First-principles data

magnesium indium silicide Mg2InSi (space group P2_1/m, monoclinic); r²SCAN; plasma energy: 5.02 eV; root-mean-square Fermi velocity: 8.71 ×10⁵ m/s; ρ0λ product: 18.1 ×10⁻¹⁶ Ω m²; lowest Drude plasma frequency: 4.46 eV; max. plasma freq.: 5.27 eV; figure of merit ρλ along the optimal transport axis: 16.5 ×10⁻¹⁶ Ω m²
Li2Mg2P3O9N (space group P2_13, cubic), F substituting for O (F_O), 12b site (0.01, 0.89, 0.21), in equilibrium with the compound's decomposition products; r2SCAN with HSE06 band edges; formation energy for EF in the middle of the band gap: 1.35 eV
Hg3Cd4Te6I2 (space group Cm, monoclinic); r2SCAN+rVV10; G: 9.7 GPa; elastic modulus (E): 25.9 GPa
Sr2Ag4Sb3As (space group P-4m2, tetragonal); r2SCAN+rVV10; ρλ product along the least favorable axis: 110 ×10⁻¹⁶ Ω m²
Yb-Cu-Cd compound YbCu4Cd (space group F-43m, cubic); r²SCAN; theoretical band gap including spin-orbit coupling: 0.00 eV
Ti2GaAl3 (space group Cmmm); r²SCAN; interband part of Im ε(ω) at a photon energy of 3 eV: 13; interband part of Im ε(ω) at a photon energy of 5 eV: 18
Ir-Co-Pd-Al compound Ir2Co2PdAl5 (space group C2/m, monoclinic); GGA-PBEsol; ΔHf: -0.74 eV per atom
double perovskite La2MgGeO6, Er substituting for La (Er_La); r2SCAN with HSE06 band edges (remark: 4f levels left out); (+1/0) CTL above the VBM: 0.67 eV; (+1/0) CTL below the CBM: 5.33 eV
CsNp(SO4)2 (space group P2_1/c, monoclinic); r2SCAN+U; per-atom electron population of the occupied Cs(5p) states: 6.0; centroid of the occupied Cs 5p PDOS (E_VBM = 0): -7.47 eV; per-atom electron population of the occupied Np(6d) states: 1.1; centroid of the occupied Np 6d PDOS (E_VBM = 0): -6.16 eV; per-atom electron population of the occupied Np(5f) states: 4.2; centroid of the occupied Np 5f PDOS (E_VBM = 0): -0.13 eV
Y2CO (space group C2/c, monoclinic); r²SCAN; interband part of Im ε(ω) at a photon energy of 3 eV: 5.2; interband part of Im ε(ω) at a photon energy of 5 eV: 5.0
Rb2SiH6 (space group Fm-3m, cubic), (111) plane strained biaxially by -2%; r²SCAN; theoretical minimum vertical band gap: 3.047 eV
Rh2O3(II)-type gallium sesquioxide, interstitial Ga (Ga_i), at the defect's most favorable μ limit; r2SCAN with HSE06 band edges (remark: further charges may be stable); defect formation energy of the +3 charge state for EF at the valence band edge: -4.28 eV; defect formation energy of the +1 charge state for EF at the valence band edge: 3.08 eV
cubic CuTi2S4; r²SCAN; K0: 100 GPa
ZrRe2 (space group P63/mmc); r²SCAN; ωp: 4.2 eV; rms Fermi velocity: 0.40 ×10⁶ m/s; logarithmic average phonon frequency ω_log: 14 meV; Allen–Dynes root-mean-square phonon frequency ω2: 15 meV; EPC constant λ × second moment of the phonon energy ⟨ω²⟩: 230 meV²; phonon energy at which the cumulative electron-phonon coupling λ(ω) reaches half its total: 14 meV
tetragonal LaVO4 (space group I41/amd); r²SCAN; frequency of the highest phonon mode: 942 cm⁻¹; highest zone-center longitudinal optical phonon frequency: 942 cm⁻¹; first moment of the normalized phonon density of states: 368 cm⁻¹; first-moment Debye temperature: 705 K; largest phonon band gap: 263 cm⁻¹; phonon zero-point energy EZP: 68.4 meV/atom
magnesium nickel oxide Mg31NiO32 (space group Pm-3m, cubic), at 300 kelvin; r2SCAN+U; cubic force at classical thermal amplitudes (% of harmonic): 12; 4ph percentage of the scattering rate of heat-carrying modes: 4
niobium tin telluride NbSn2Te6 (space group C2/m, monoclinic); HSE; electronic DOS in a window of about ±0.2 eV centered on the Fermi energy: 0.523 states/eV per atom
zirconium titanium indium oxide Zr2TiInO (space group P4/mmm, tetragonal); r²SCAN; per-atom electron population of the occupied Zr(4d) states: 3.1; centroid of the occupied Zr 4d PDOS (EF = 0): -2.01 eV; per-atom electron population of the occupied Ti(3d) states: 2.7; centroid of the occupied Ti 3d PDOS (EF = 0): -1.71 eV; per-atom electron population of the occupied In(5s) states: 1.1; centroid of the occupied In 5s PDOS (EF = 0): -6.55 eV
CuC2O2N2H10Cl2 (space group P-1, triclinic); r2SCAN+rVV10 shifted to the HSE06 gap; n (λ = 589 nm, E at 44° to a): 1.65; index of refraction at 589 nm for light polarized 28° from the c-axis: 1.72; n (λ = 589 nm, E at 46° to a): 1.82
Fm-3m NdS(100) on R-3c NaNO3(10-14); r2SCAN+rVV10 with HSE06 band edges (remark: this method failed a lab check: a barrier's change between two metals on one substrate; 4f levels left out); Schottky barrier height for electrons: 0.52 eV; Schottky barrier height for holes: 4.61 eV
lutetium orthothiophosphate (LuPS4) (space group P2_1/c, monoclinic); r2SCAN+rVV10; G: 14.1 GPa; elastic modulus (E): 35.7 GPa; Poisson's ratio: 0.27; calculated density: 4.04 g/cm³; bulk modulus of elasticity: 22.2 GPa; universal elastic anisotropy index: 3.3
CaFe2O4-type BaDy2O4; r²SCAN (remark: 4f levels left out); theoretical VBM–CBM gap: 3.80 eV
Pt2NiCu2Al5 (space group Cm); MACE-MPA-0 (machine-learned potential); ΔHf: -0.62 eV per atom
Mn2Co2Ir2AlSi (space group P-4m2, tetragonal); r²SCAN; stiffness coefficient c11: 388 GPa; stiffness coefficient c12: 105 GPa; stiffness coefficient c13: 178 GPa; stiffness coefficient c33: 308 GPa; stiffness coefficient c44: 141 GPa; stiffness coefficient c66: 68.6 GPa
yttrium rhodium selenide Y4RhSe3 (space group Cmmm, orthorhombic); r²SCAN; interband part of Im ε(ω) at a photon energy of 3 eV: 7.0; interband part of Im ε(ω) at a photon energy of 5 eV: 8.6
molybdenum mononitride (MoN) (space group P6_3/mmc, hexagonal), uniaxial [0001] strain of -0.75%; HSE; mean atomic volume: 9.7 Å³ per atom; vs observed: unstrained MoN (P63mc): volume = 10.01 Å³/atom (diffraction)
CuSbS3 (space group R-3, rhombohedral), interstitial Sb (Sb_i), at the defect's most favorable μ limit; r2SCAN+rVV10 with HSE06 band edges (remark: further charges may be stable); formation energy for EF in the middle of the band gap: 0.80 eV
SiGe3S4Se4 (space group P1, triclinic); GGA-PBEsol; transverse acoustic velocity vT in polycrystalline form: 1.875 km s⁻¹; ΘD (elastic): 211.8 K
NaYbSe2 (space group R-3m); r²SCAN; reflection dip wavelength λ_dip: 650 nm; reflectance R(λ_dip): 9 %
Ni6SiGe (space group I4/mmm); GGA-PBEsol; mean atomic volume: 10.7 Å³ per atom
Cu3NbTe2S2 (space group Cmm2, orthorhombic), at 300 kelvin; r²SCAN; cubic force at classical thermal amplitudes (% of harmonic): 19; 4ph percentage of the scattering rate of heat-carrying modes: 11; Wigner coherence term as a percentage of total κL: 1
Ga4Al2AsSb5 (space group P3m1, trigonal); r²SCAN; ΔHf: -0.26 eV per atom